Simulation summary

Q: What does r²SCAN give for Sr₃Sc₂Ag₂O₅Se₂ (I4/mmm, No. 139)?
A: The calculated band gap is 1.8 eV.
As measured, it has a band gap of 2.4 eV (polycrystal, 295 K, diffuse reflectance).

Q: What does HSE06 give for lanthanum tritelluride (Cmcm, No. 63)?
A: The calculated band gap is 0.0 eV.
Experimentally, it has a band gap of 0 eV (a metal, no gap).

Task: estimate the WC result for NbN (Fm-3m) (at 1.5 GPa).
Answer: calculated band gap 0.0 eV
When NbN (δ, cubic, Fm-3m) at ambient pressure is measured, the band gap is 0 eV (a metal, no gap).

Task: estimate the PBEsol+DMFT result for WNiCoCu (F-43m, No. 216).
Answer: calculated band gap 0.0 eV